Computed values

GFN1-xTB (tight binding) gives α-titanium a volume of 18.2 Å³ per atom. Experiment gives it a volume of 17.66 Å³/atom (diffraction). PBEsol predicts that Au2Si (Cmc21) has a density of states within about 0.2 eV of the Fermi level of 0.138 states/eV per atom and an energy relative to the Fm-3m structure of 27.15 meV/atom. r2SCAN+rVV10 with HSE06 band edges predicts that the H interstitial (H_i) in fibrous red phosphorus (P-1) (under the most favorable growth conditions for the defect) has a formation energy with Fermi level at valence band top (charge +1) of 0.03 eV, a formation energy with Fermi level at valence band top (charge 0) of 1.73 eV and a formation energy with Fermi level at valence band top (charge -1) of 3.16 eV. r2SCAN+U predicts that NiTi2O5 (Cmcm) has an energy above hull of 34 meV/atom and a density of 4.29 g/cm³.